DFT results

Compound & Space group & System & Functional & Remark & Result & lab value \\
\hline
Hg2SnSe4 & I-4, #82 & holes & r²SCAN with spin–orbit coupling & The undoped crystal's own electrons and holes change the coefficient by 10 μV/K or more up to 10¹⁸ per cm³ at 600 K and up to 10¹⁹ at 900 K, and the second set's often at heavier doping and lower temperature too. Those values, of which some even have their sign reversed, hang on the gap, and on giving electrons and holes the same relaxation time. r2SCAN usually makes a gap too narrow. HSE06 gives these bands a gap of 0.91 eV & maximum PF/τ at room temperature 8.4 ×10¹⁰ W/(m K² s); maximum PF/τ at 600 K 30 ×10¹⁰ W/(m K² s); maximum PF/τ at 900 K 53 ×10¹⁰ W/(m K² s) & - \\
SiGe (Ge content 59.375%)/SiGe (Ge content 15.625%) heterojunction, pseudomorphic on Si(001) & - & - & HSE06 with spin–orbit coupling & - & CBM of the second layer relative to the first layer -0.167 eV; VBM of the first layer relative to the second layer 0.455 eV; calculated bandgap of the first layer 0.713 eV; calculated bandgap of the second layer 1.00 eV & - \\
ordered Cd0.5Zn0.5Se & I-42d, #122 & - & DFT-r2SCAN & signs depend on the cell's orientation & d14 (SHG) 27.6 pm/V & - \\
Sr3SeTe2 & Immm, #71 & (001) surface, thickness t = 13.8 Å & DFT-PBEsol & - & surface energy γ 0.6 J m-2 & - \\
Y6Zn5Al & Cmmm, #65 & - & DFT-r2SCAN & - & aluminum electric field gradient (V_zz) -0.36 ×10²¹ V/m²; Al quadrupolar asymmetry parameter η_Q 0.20; modulus of the aluminum nuclear quadrupole coupling e²Qq/h 1.27 MHz; frequency of the uppermost Al NQR line 0.378 MHz & - \\
TiZn2 & P-62m, #189 & - & DFT-PBEsol & without LO-TO splitting & ω_max(Γ) 271 cm⁻¹ & - \\
AuSb2S2 & P2_1/m, #11 & - & r²SCAN with spin–orbit coupling & The undoped crystal's own electrons and holes change the coefficient by 10 μV/K or more up to 10²¹ per cm³ at 300 K, up to 10²¹ at 600 K and up to 10²¹ at 900 K, and the second set's often at heavier doping and lower temperature too. Those values hang on the overlap, and on giving electrons and holes the same relaxation time. r2SCAN can close a real gap. HSE06 gives these bands no gap & intrinsic σ/τ along the most conductive axis at room temperature 270 ×10¹⁸ per Ω m s; intrinsic σ/τ along the most conductive axis at 600 K 280 ×10¹⁸ per Ω m s; intrinsic σ/τ along the most conductive axis at 900 K 280 ×10¹⁸ per Ω m s; second-largest eigenvalue of the σ/τ tensor at zero doping and 300 K 62 ×10¹⁸ per Ω m s; second-largest eigenvalue of the σ/τ tensor at zero doping and 600 K 63 ×10¹⁸ per Ω m s; second-largest eigenvalue of the σ/τ tensor at zero doping and 900 K 63 ×10¹⁸ per Ω m s & - \\
AuSn2 & Pnnm, #58 & - & DFT-r2SCAN & - & N(E) within ~0.2 eV of E_F 0.340 states/eV per atom & - \\
LaNbO4 (lanthanum niobate) & P2/c, #13 & - & DFT-r2SCAN & - & atomic volume 14 Å³/atom & LaNbO4 (C2/c): volume 13.95 Å³/atom (diffraction) \\
SrCaMgAsP & Cmc2_1, #36 & - & r²SCAN with spin–orbit coupling & - & intrinsic σ/τ along the a axis at 900 K 0.0012 ×10¹⁸ per Ω m s; relaxation-time-normalized electrical conductivity of the undoped crystal parallel to the b axis at 900 K 0.00025 ×10¹⁸ per Ω m s; σ_c/τ (undoped, 900 K) 0.00059 ×10¹⁸ per Ω m s & - \\
In8P7As & F-43m & - & PET-MAD-S 1.6+D3(BJ) (machine-learned potential) & - & bulk modulus B_0 65 GPa & - \\
SrCu2SiP & I4mm, #107 & - & DFT-r2SCAN & - & atomic volume 17 Å³/atom & - \\